Computed values

compound	symmetry	system	theory	remark	result	measured
GaRhSr (1 0 1)	P4/nmm	7.5 Å thick film	DFT-HSE06	-	work function 3.45 eV	-
Cd4As2I3	Pa-3	-	DFT-PBE	-	volume 32.6 Å³/atom	volume = 30.46 Å³/atom (diffraction)
Ti6SiTe2	P-62m	-	DFT-r2SCAN	-	interband ε2 (3 eV) 11; interband ε2 (5 eV) 10	-
Al12Mn	Im-3	-	SevenNet-l3i5 (machine-learned potential)	-	formation energy -0.12 eV/atom	-
In3BiS4	Cc	conduction-band electrons	HSE06 + spin-orbit coupling	-	Seebeck coefficient at 900 K (doping 1e+18 per cm³) -482 μV/K; Seebeck coefficient at 900 K (doping 1e+19 per cm³) -290 μV/K; Seebeck coefficient at 900 K (doping 1e+20 per cm³) -125 μV/K	-
C26H12N4S2	P-1	-	r2SCAN+rVV10	-	distance to the next valence band 0.44 eV	-
Sr3BiN(100) [Pm-3m] covered by AlGa3N4(010) [Cm] [wurtzite (11-20)]	-	-	r2SCAN+rVV10	-	work of separation 1.46 J/m²; shortest distance across 1.86 Å; interface dipole 1.84 eV	-
Hg3BeMg2Te6	P3m1	-	DFT-HSE06	-	theoretical smallest direct gap 0.745 eV	-
C7H15BrN2O	P21	-	r2SCAN + spin-orbit coupling	-	valence spin splitting 2 meV; valence spin splitting coefficient α 0.06 eV Å; conduction spin splitting 0.00 meV	-
FeScGe	Pnma	-	DFT-r2SCAN	-	formation energy -0.58 eV/atom	-
Ca2Sr2P2O (1 0 3)	I4/mmm	top layer a half layer of Sr2Ca, then P, from the bulk band edges	DFT-r2SCAN	-	surface electron affinity 0.48 eV	-
VFeAu	I4mm	-	DFT-r2SCAN	-	wavelength (dip in reflectance) 720 nm; reflectance (dip in reflectance) 55 %	-
La2Ni16Cu	R3m	-	DFT-r2SCAN	-	electrons per atom (filled shells, La 5d) 2.5; band centre from the Fermi level (filled shells, La 5d) -2.93 eV; electrons per atom (filled shells, La 4f) 0.2; band centre from the Fermi level (filled shells, La 4f) -1.90 eV; electrons per atom (filled shells, Ni 3d) 8.8; band centre from the Fermi level (filled shells, Ni 3d) -2.06 eV	-
RbCs2Ge2Br7	C2/m	bromine vacancy, 2b position, fractional coordinates 0, 0.5, 0, equilibrated with the material's decomposition products	r2SCAN+rVV10 with HSE06 band edges	further charges may be stable	formation energy with Fermi level at valence band top (charge +1) 0.28 eV; formation energy with Fermi level at valence band top (charge 0) 1.32 eV; formation energy with Fermi level at valence band top (charge -1) 2.38 eV	-
AlMn2Ti3	P4/mmm	-	DFT-r2SCAN	-	plasma frequency 3.15 eV; rms Fermi velocity 3.71 ×10⁵ m/s; resistivity times mean free path 20.0 ×10⁻¹⁶ Ω m²; lowest plasma frequency 1.88 eV; highest plasma frequency 3.62 eV; resistivity times mean free path along best axis 15.2 ×10⁻¹⁶ Ω m²	-
NiEuF5	C2/c	-	r2SCAN+U	-	energy above hull 68 meV/atom; density 4.91 g/cm³	-
CuIr3Zr2Si4	P-4m2	-	PET-OMat-S (machine-learned potential)	-	volume 15.8 Å³/atom	-
SrEuO4B	Pnma	-	DFT-r2SCAN	-	mean Bader basin volume (Sr) 17.2 Å³; mean Bader basin volume (Eu) 15.4 Å³; mean Bader basin volume (B) 1.8 Å³; mean Bader basin volume (O) 16.3 Å³	-
HfTiB3	Cmcm	-	DFT-r2SCAN	-	states at Fermi level with spin-orbit coupling 0.24 per eV per atom; cohesive energy with spin-orbit coupling 6.84 eV/atom	-
Sr2Ba2Se3Te	I4/mmm	under 8 GPa	DFT-HSE06	-	change in volume -14.10 %	-
Ir3VTa2Ge3	Imm2	-	DFT-r2SCAN	-	theoretical band gap 0.84 eV	-
TaCrMn2O6	R3	-	r2SCAN+U	-	sizes of spin moments (with spin-orbit coupling, Mn) 4.15 μB; sizes of spin moments (with spin-orbit coupling, Cr) 2.40 μB	-
MnScCl6	C2	-	DFT-HSE06	-	sizes of the largest moments within atomic spheres (Mn) 3.73 μB	-
CrTi2C3	P6_3/mmc	-	DFT-r2SCAN	-	largest atomic moment 0.62 μB; magnetisation 0.00 T; size of the spin polarisation at Fermi level 0.00 %; lead of parallel spins over the best other order -8 meV per magnetic atom	-